Computed values

formula & symmetry & system & method & result & experiment \\
\hline
LaMoO4 & C2/c & - & r2SCAN+U & average Bader charge of La 2.24 e; average Bader charge of Mo 2.58 e; average Bader charge of O -1.20 e & - \\
CaZr2TeO8 & Cmmm & - & r²SCAN & size of the Zr NMR quadrupolar coupling CQ 29.8 MHz; highest pure quadrupole resonance frequency of zirconium 8.86 MHz; electric field gradient (EFG) Vzz at tellurium nuclei 5.22 ×10²¹ V/m²; Te-site field-gradient asymmetry parameter 0.38 & - \\
Au5Zn4Bi & P4/mmm & - & HSE06 & computed energy gap 0.00 eV & - \\
Sc5Zr5Ga6 & Amm2 & - & r²SCAN & Fermi-level DOS projected onto Sc 3d orbitals (per eV per Sc atom) 0.85; Fermi-level DOS projected onto Zr 4d orbitals (per eV per Zr atom) 1.05; Fermi-level DOS projected onto Ga 4s orbitals (per eV per Ga atom) 0.008; Fermi-level DOS projected onto Ga 4p orbitals (per eV per Ga atom) 0.26 & - \\
CoPa2MoO8 & I-4 & - & r2SCAN+U shifted to the HSE06 gap & refractive index n (λ → ∞) 2.39; electronic part of the relative permittivity (εel) 5.71; refractive index at 589 nm 2.51; birefringence in the long-wavelength limit 0.019; 589 nm birefringence 0.025; Abbe number Vd 14 & - \\
TlGd2CuS4 & Cmcm & - & r²SCAN & a-axis hole mass mh,a 0.71 m0; hole effective mass along the b axis 0.96 m0; m*h,∥c 2.9 m0 & - \\
Cs2YbF5 & C2/m & - & r²SCAN & DOS effective mass md* of the conduction band 18 m0; electron effective density of states (Nc) at 300 K 1.9e+21 cm⁻³; energy separation to the next conduction band of the same spin 0.00 eV; energy distance to the bottom of the conduction band of opposite spin 4.46 eV; valence-band density-of-states effective mass 24 m0; NV (300 K) 2.9e+21 cm⁻³ & - \\
Sr3MgTa2O9 & P-3m1 & - & r²SCAN & magnetic moment 0.00 Bohr magnetons per atom & - \\
LaGa3(BO3)4 & R32 & n-type carriers & r2SCAN + SOC & largest ratio of power factor to scattering time at 300 K 7.2 ×10¹⁰ W/(m K² s); largest ratio of power factor to scattering time at 600 K 8.6 ×10¹⁰ W/(m K² s); largest ratio of power factor to scattering time at 900 K 7.7 ×10¹⁰ W/(m K² s) & - \\
Si5O4Se6 & C2221 & - & HSE06 & computed minimum vertical gap between the valence and conduction bands 3.48 eV; computed band-gap energy (incl. SOC) 3.46 eV & - \\
HfZrIn & I4mm & - & r²SCAN & 450 nm reflectance 56 %; 550 nm reflectance 53 %; 633 nm reflectance 53 %; 650 nm reflectance 53 % & - \\
RuIn3 & P42/mnm & +1.2% (110) biaxial strain & PBEsol & lowest optical phonon frequency at Γ (imaginary shown as negative) 46.14 cm⁻¹; directionally averaged lattice thermal conductivity κL at 300 K 3.695 W/(m·K); basal-plane (⊥ c) lattice thermal conductivity at T = 300 K 3.954 W/(m·K); c-axis phonon thermal conductivity κph at T = 300 K 3.176 W/(m·K); direction-averaged lattice contribution to the thermal conductivity at 300 K with every element isotopically pure 3.707 W/(m·K) & unstrained RuIn3 (P42/mnm): thermal conductivity = 2 W/(m K) (polycrystal, 290 K, steady state) \\